Calculated properties

paracelsian-type Ga2SrSi2O8, calculated at 300 K by DFT-r2SCAN -> cutoff frequency for 50% of the phonon heat transport in 100 nm grains 55 cm⁻¹, cutoff frequency for 90% of the phonon heat transport in 100 nm grains 163 cm⁻¹
Zn2Ag2TeO6 [#12] by r2SCAN+SOC (remark: The undoped crystal's own electrons and holes change the coefficient by 10 μV/K or more up to 10¹⁸ per cm³ at 900 K, and the second set's often at heavier doping and lower temperature too. Those values hang on the gap, and on giving electrons and holes the same relaxation time. r2SCAN usually makes a gap too narrow. HSE06 gives these bands a gap of 2.12 eV) -> intrinsic conductivity normalised by the scattering time τ along the axis of highest σ at 600 K 0.00017 ×10¹⁸ per Ω m s, intrinsic conductivity normalised by the scattering time τ along the axis of highest σ at 900 K 0.010 ×10¹⁸ per Ω m s, undoped electrical conductivity over relaxation time along the second principal axis at 600 K 0.00016 ×10¹⁸ per Ω m s, undoped electrical conductivity over relaxation time along the second principal axis at 900 K 0.010 ×10¹⁸ per Ω m s, lowest principal conductivity over scattering time at 600 K without doping 0.00014 ×10¹⁸ per Ω m s, lowest principal conductivity over scattering time at 900 K without doping 0.0088 ×10¹⁸ per Ω m s
ThSi2-type YSi2, +1% (110) biaxial strain by SevenNet-l3i5 (machine-learned potential) -> cell volume per atom 19.6 A^3/atom [measured: unstrained YSi2 (P6/mmm): volume = 17.53 Å³/atom (diffraction)]
BaY2NiO5 [Immm], (100) surface, 7.5 Å film by DFT-HSE06 (remark: not the ground state) -> specific surface energy 1.17 J m⁻²
HfNb2TiO8 [Pmm2], neutral Nb vacancy (site 2 of 2), 24-atom cell, from the pure elements by DFT-r2SCAN -> defect formation energy 5.17 eV
BiPd4La [#216] by DFT-r2SCAN -> Bader volume averaged over La sites 20.0 Å3, Bader volume averaged over Pd sites 18.1 Å3, Bader volume averaged over Bi sites 24.6 Å3
Ni2TiSi [P63/mmc] by DFT-r2SCAN -> calculated band gap E_g 0.00 eV
Ga4Zn [#69] by DFT-r2SCAN -> optical absorption per unit volume of a small spherical particle in water between 400 and 700 nm 2.6 μm²/μm³, optical absorption per unit volume of a small spherical particle in water between 700 and 1350 nm 0.56 μm²/μm³
BaB2Se6 [Cmce], Sb on Se's site, site 16g at 0.21 0.19 0.59 by r2SCAN with HSE06 band edges -> 0–0 transition energy for electron capture starting from charge state 0 1.40 eV, relaxation energy E_rel (electron capture, initial charge 0) 0.50 eV, ⟨ħω⟩ (e⁻ capture, initial q = 0) 24 meV, lower limit of the Huang-Rhys parameter for electron capture at q = 0 20.6, classical activation energy for non-radiative electron capture by a centre of charge 0 0.41 eV, E_em (radiative e⁻ capture, initial charge 0) 0.90 eV
FeCuICl3 [#1] by r2SCAN+U+rVV10 -> distance to the convex hull 109 meV per atom, ρ 3.61 g/cm^3, formation energy per atom including spin-orbit coupling -0.721 eV/atom
double perovskite MoMnBa2O6 [#225] by r2SCAN+U -> maximum oxygen nuclear quadrupole resonance (NQR) frequency 0.363 MHz
InPdAgF6 [#102] by DFT-r2SCAN -> paramagnetic Curie temperature θ_p -10 K
Sn2La4As [#122] by DFT-r2SCAN -> ρλ along the worst axis 73.7 ×10⁻¹⁶ Ω m², charge-current spin polarization P_j 57 %
Cu2In2Te3S [C2], electrons by HSE06+SOC -> peak thermoelectric power factor per relaxation time at 300 K for a thermopower magnitude of 100 μV/K or more 1.2 ×10¹⁰ W/(m K² s), peak thermoelectric power factor per relaxation time at 600 K for a thermopower magnitude of 100 μV/K or more 4.2 ×10¹⁰ W/(m K² s)
SnCd2GeP4 [#82], antisite germanium on the tin sublattice, under the most favorable growth conditions for the defect by r2SCAN with HSE06 band edges -> E_f(q = +2, E_F = E_VBM) 0.86 eV, E_f(q = 0, E_F = E_VBM) 0.06 eV, E_f(q = -1, E_F = E_VBM) 2.25 eV
ZrRb2F6 [#164] by DFT-HSE06 -> high-frequency relative permittivity 2.10, refractive index (RI) 1.45, Δn 0.017, below-bandgap Fresnel reflectance 0.034, electronic dipole polarizability 9.93 Å³ per formula unit
AgRhMoW [#47] by DFT-r2SCAN -> min. optical phonon freq. at Γ (imag. as negative) 76.11 cm⁻¹
half-Heusler TiFeTe by r2SCAN+rVV10 -> ΔH_f -0.44 eV/atom
FeCu2Al4 [I4/mmm] by DFT-r2SCAN (remark: metallic, and in good metals electrons carry most of the heat) -> ratio of bulk to shear moduli (K/G) 1.59, longitudinal elastic wave velocity (v_l) 6.67 km s⁻¹, v_t 3.90 km s⁻¹, Debye-averaged speed of sound 4.33 km s⁻¹, θ_D 535 K, glass limit of κ_lat 1.4 W/m·K
BiHgRbBr6 [#149] by HSE06+BSE -> E_B of the lowest-lying direct exciton 0.981 eV, energy of the first bright exciton 2.516 eV
TiSc2SiC [#123] by DFT (LDA) (remark: doubtful: it includes the strain energy of another functional's geometry) -> ΔH_f -0.69 eV/atom
Al4Co3 [#139] by DFT-HSE06 -> calculated band gap E_g 0.00 eV
TaAs (103) (I41md)/NbP (103) (I41md) interface by r2SCAN+rVV10 -> work per unit area to separate the interface into two free surfaces 2.33 J m⁻², d_min (film–substrate) 2.57 angstrom, contact potential difference V_CPD -0.175 eV
MgBa2F6 [#139], +1.5% (001) biaxial strain by B1WC -> calculated band gap E_g 8.66 eV
MgCdSe2 [P-4m2], neutral Cd vacancy by r2SCAN+rVV10 -> total magnetic moment change ΔM upon vacancy formation 0.00 Bohr magnetons
amorphous 38.5Ga2O3·25.4In2O3·36.1ZnO by DFT-r2SCAN (remark: a learned potential made the glass) -> dielectric constant κ (static) 13.115
Co3NiCu3 [I4mm], (100) surface, 5.0 Å film by DFT-PBEsol -> workfunction 4.71 eV
InMn2CrN [#123] by DFT-r2SCAN -> DOS(E_F) 0.47 per eV per atom
SnCe3 [#221] by DFT-r2SCAN -> cell volume per atom 28.9 A^3/atom [measured: volume = 29.90 Å³/atom (diffraction)]
Mg3Sr2O5 [#71], +0.8% [001] uniaxial strain by rVV10 -> calculated band gap E_g 1.74 eV
Sn2Ag2LaSr [#164], using the SrLaAg2Ge2 cell parameters by DFT-r2SCAN -> DOS within ~0.2 eV of E_F 0.502 states/eV per atom, polarization-averaged intraband plasma energy 3.142 eV, ħω_p,ab 3.713 eV, Drude plasma energy ħω_p along the c axis 1.424 eV, ⟨ρλ⟩ (orientational average) 25.25 10⁻¹⁶ Ω m², ab-plane ρ × λ 18.15 10⁻¹⁶ Ω m²
Mo3ThCdO12 [#176] by DFT-r2SCAN -> distance to the convex hull 0.0 meV per atom, atomization energy per atom 5.85 eV/atom, ρ 5.14 g/cm^3, formation energy per atom including spin-orbit coupling -2.433 eV/atom